For germanium, the ionization energy is 7.90 eV.

The measured ionization energy of iron is 7.90 eV.

In the gas phase, magnesium has an ionization energy of 7.65 eV as a free atom.

The element iodine has an ionization energy of 10.45 eV.

Osmium has an ionization energy of 8.44 eV.

The ionization energy of No is 6.63 eV.

The element holmium has an ionization energy of 6.02 eV.

For Es, the ionization energy is 6.37 eV.

Tables give the ionization energy of rhodium as 7.46 eV.

The measured ionization energy of gadolinium is 6.15 eV.